DFT results

Task: estimate the r²SCAN result for Rh10GeAs4 (space group R-3m).
Answer: energy above hull 6 meV/atom, cohesive energy 5.16 eV/atom, states at Fermi level 0.40 per eV per atom, unenhanced Sommerfeld coefficient 14.2 mJ/(mol K²) and density 10.09 g/cm³

Q: What does PET-MAD, harmonic, on a structure that the potential relaxed and DFT didn't give for monoclinic copper silicide Cu₅Si₂ (space group C2/m)?
A: The ratio of the lowest phonon gap's upper edge to its lower (1 if there is no gap) by a learned potential is 1.02, the zero-point energy by a learned potential is 36.0 meV per atom and the vibrational entropy at 298 K by a learned potential is 210.0 J/(mol K).

Q: What does r²SCAN give for orthorhombic YRhIn intermetallic (space group Pnma)?
A: The energy above hull is 0.0 meV/atom, the cohesive energy is 4.83 eV/atom, the states at Fermi level is 0.51 per eV per atom, the unenhanced Sommerfeld coefficient is 3.57 mJ/(mol K²) and the density is 8.03 g/cm³.

Task: estimate the r²SCAN+rVV10 result for amorphous Sn-Zn-Hf-O (cation ratio Sn:Zn:Hf = 68:23:9) (remark: a learned potential made the glass).
Answer: vibrational entropy at 300 K 2.45 k_B per atom and zero-point energy 66.8 meV/atom

Q: What does r²SCAN give for tetragonal Ti₂CrRu intermetallic (space group P4/mmm)?
A: The energy above hull is 50 meV/atom, the cohesive energy is 5.17 eV/atom, the states at Fermi level is 0.92 per eV per atom, the unenhanced Sommerfeld coefficient is 8.64 mJ/(mol K²) and the density is 7.12 g/cm³.

Q: What does PBEsol+DMFT give for Sc2NiAg (space group P4/mmm)?
A: The electronic heat capacity coefficient γ is 7.920 mJ/(mol K²).

Q: What does r²SCAN give for bulk Ni₃In?
A: The volume change on forming from the elements is -12.4 %, the heat of formation is -22.24 kJ/mol and the energy above competing phases is 20.8 kJ/mol.

Task: estimate the PBEsol+DMFT result for Sc6RuP2 (space group P-62m).
Answer: electronic heat capacity coefficient γ 27.990 mJ/(mol K²)

Task: estimate the r²SCAN result for hexagonal SmZnSn intermetallic (space group P6₃/mmc) (remark: 4f levels left out).
Answer: energy above hull 0.0 meV/atom, states at Fermi level 0.17 per eV per atom, unenhanced Sommerfeld coefficient 1.17 mJ/(mol K²), density 7.72 g/cm³ and formation energy with spin-orbit coupling -0.731 eV/atom

Q: What does r²SCAN give for tetragonal strontium copper rhodium oxide Sr₂CuRhO₆ (space group I4/m)?
A: The isochoric heat capacity (50 K) is 38 J/(mol K), the isochoric heat capacity (100 K) is 99 J/(mol K), the isochoric heat capacity (200 K) is 174 J/(mol K), the isochoric heat capacity (298 K) is 208 J/(mol K), the isochoric heat capacity (600 K) is 237 J/(mol K) and the isochoric heat capacity (1000 K) is 245 J/(mol K).

Q: What does r²SCAN give for tetragonal Y₂PdAu₃Al₄ intermetallic (space group P-4m2)?
A: The energy above hull is 16 meV/atom, the cohesive energy is 4.53 eV/atom, the states at Fermi level is 0.44 per eV per atom, the unenhanced Sommerfeld coefficient is 10.5 mJ/(mol K²), the density is 8.52 g/cm³ and the formation energy with spin-orbit coupling is -0.857 eV/atom.

Q: What does PBEsol+DMFT give for tetragonal NiAu₂Zn intermetallic (space group P4/mmm)?
A: The electronic heat capacity coefficient γ is 3.924 mJ/(mol K²).

Q: What does r²SCAN give for orthorhombic strontium lanthanum fluoride Sr₂LaF₈ (space group Immm)?
A: The isochoric heat capacity (50 K) is 55 J/(mol K), the isochoric heat capacity (100 K) is 141 J/(mol K), the isochoric heat capacity (200 K) is 222 J/(mol K), the isochoric heat capacity (298 K) is 249 J/(mol K), the isochoric heat capacity (600 K) is 267 J/(mol K) and the isochoric heat capacity (1000 K) is 272 J/(mol K).

Q: What does r²SCAN give for Sc8SiSe4S3 (space group R-3m)?
A: The energy above hull is 22 meV/atom, the cohesive energy is 5.33 eV/atom, the states at Fermi level is 0.45 per eV per atom, the unenhanced Sommerfeld coefficient is 17.1 mJ/(mol K²) and the density is 4.28 g/cm³.

Q: What does r²SCAN give for monoclinic manganese titanium vanadium sulfide MnTiVS₄ (space group Cm)?
A: The energy above hull is 50 meV/atom, the cohesive energy is 4.80 eV/atom, the states at Fermi level is 0.14 per eV per atom, the unenhanced Sommerfeld coefficient is 2.31 mJ/(mol K²) and the density is 3.79 g/cm³.

Task: estimate the PBEsol+DMFT result for rhombohedral Co₄NiAg₃ intermetallic (space group R-3m) (on the lattice of Co4NiCu3).
Answer: electronic heat capacity coefficient γ 125.04 mJ/(mol K²)

Q: What does r²SCAN give for ThCr2Si2-type LaCo₂Si₂?
A: The energy above hull is 0.0 meV/atom, the cohesive energy is 5.20 eV/atom, the states at Fermi level is 0.58 per eV per atom, the unenhanced Sommerfeld coefficient is 6.85 mJ/(mol K²) and the density is 6.41 g/cm³.

Task: estimate the PBEsol+DMFT result for PdCuPSeS (space group Cmc21) (on the lattice of PdCuAsSeS).
Answer: electronic heat capacity coefficient γ 3.460 mJ/(mol K²)

Q: What does r²SCAN+rVV10 give for L-antimony(III) oxyfluoride (SbOF) (space group Pnma)?
A: The isochoric heat capacity (50 K) is 18.0 J/(mol K), the isochoric heat capacity (100 K) is 34.5 J/(mol K), the isochoric heat capacity (200 K) is 52.8 J/(mol K), the isochoric heat capacity (298 K) is 61.8 J/(mol K), the isochoric heat capacity (600 K) is 70.8 J/(mol K) and the isochoric heat capacity (1000 K) is 73.2 J/(mol K).

Q: What does r²SCAN+U+rVV10 give for trigonal potassium magnesium manganese bromide KMgMnBr₆ (space group P-31c)?
A: The energy above hull is 77 meV/atom, the states at Fermi level is 0.77 per eV per atom, the unenhanced Sommerfeld coefficient is 16.29 mJ/(mol K²) and the density is 3.57 g/cm³.

Task: estimate the r²SCAN result for HfTiNbPt (space group P4mm).
Answer: energy above hull 108 meV/atom, cohesive energy 6.35 eV/atom, states at Fermi level 0.77 per eV per atom, unenhanced Sommerfeld coefficient 7.28 mJ/(mol K²), density 12.13 g/cm³ and formation energy with spin-orbit coupling -0.554 eV/atom

Task: estimate the r²SCAN result for Co-Fe-B-Si glass (27 at.% Fe, 12 at.% B and 8 at.% Si, balance Co) (remark: a learned potential made the glass).
Answer: vibrational entropy at 300 K 3.18 k_B per atom and zero-point energy 44.9 meV/atom

Task: estimate the PBEsol+DMFT result for tetragonal TiAu₂Cu intermetallic (space group P4/mmm).
Answer: electronic heat capacity coefficient γ 11.544 mJ/(mol K²)

Q: What does r²SCAN give for Cr5RuRh6 (space group Immm)?
A: The cohesive energy is 4.83 eV/atom, the states at Fermi level is 0.91 per eV per atom, the unenhanced Sommerfeld coefficient is 25.7 mJ/(mol K²) and the density is 9.98 g/cm³.

Task: estimate the r²SCAN result for tetragonal Bi2 C1 Sb1 Sc5 (space group P4/mmm).
Answer: energy above hull 26 meV/atom, cohesive energy 4.74 eV/atom, states at Fermi level 0.66 per eV per atom, unenhanced Sommerfeld coefficient 14.04 mJ/(mol K²), density 6.28 g/cm³ and formation energy with spin-orbit coupling -0.852 eV/atom

Q: What does r²SCAN give for MnAl3 (space group Pmmn)?
A: The energy above hull is 20 meV/atom, the cohesive energy is 3.70 eV/atom, the states at Fermi level is 0.21 per eV per atom, the unenhanced Sommerfeld coefficient is 1.96 mJ/(mol K²) and the density is 3.93 g/cm³.
Experimentally, MnAl3 (phase not stated) has a density of 3.896 g/cm³ (X-ray).

Task: estimate the PBEsol+DMFT result for tetragonal titanium vanadium silicide Ti₂VSi₂ (space group P4/mbm).
Answer: electronic heat capacity coefficient γ 7.550 mJ/(mol K²)

Q: What does r²SCAN give for SrCu6Sn2 (space group P4/mmm)?
A: The energy above hull is 98 meV/atom, the cohesive energy is 3.63 eV/atom, the states at Fermi level is 0.30 per eV per atom, the unenhanced Sommerfeld coefficient is 6.39 mJ/(mol K²), the density is 7.42 g/cm³ and the formation energy with spin-orbit coupling is -0.110 eV/atom.

Q: What does r²SCAN, harmonic give for trigonal N2 O1 Ti6 (space group P-31m)?
A: The ratio of the lowest phonon gap's upper edge to its lower (1 if there is no gap) by r2SCAN is 1.14, the zero-point energy by r2SCAN is 62.0 meV per atom, the vibrational entropy at 298 K by r2SCAN is 165.6 J/(mol K) and the harmonic heat capacity per volume at 298 K by r2SCAN is 2.714 MJ/(m³·K).

Task: estimate the r²SCAN result for monoclinic Mg₄RhGa intermetallic (space group C2/c).
Answer: energy above hull 138 meV/atom, cohesive energy 2.74 eV/atom, states at Fermi level 0.39 per eV per atom, unenhanced Sommerfeld coefficient 5.46 mJ/(mol K²) and density 3.72 g/cm³

Task: estimate the r²SCAN+rVV10 result for cubic rubidium chloride (RbCl) (space group Pm-3m).
Answer: vibrational entropy (50 K) 15.4 J/(mol K), vibrational entropy (100 K) 39.6 J/(mol K), vibrational entropy (200 K) 70.8 J/(mol K), vibrational entropy (298 K) 90.0 J/(mol K), vibrational entropy (600 K) 124.6 J/(mol K) and vibrational entropy (1000 K) 150.0 J/(mol K)
Measurements on RbCl (Fm-3m) find a standard entropy of 95.9 J/(mol K) (298.15 K, evaluated compilation).

Q: What does r²SCAN give for Fr3PoF8 (space group I-42m)?
A: The energy above hull is 0.0 meV/atom, the states at Fermi level is 0.04 per eV per atom, the unenhanced Sommerfeld coefficient is 1.1 mJ/(mol K²), the density is 6.58 g/cm³ and the formation energy with spin-orbit coupling is -2.485 eV/atom.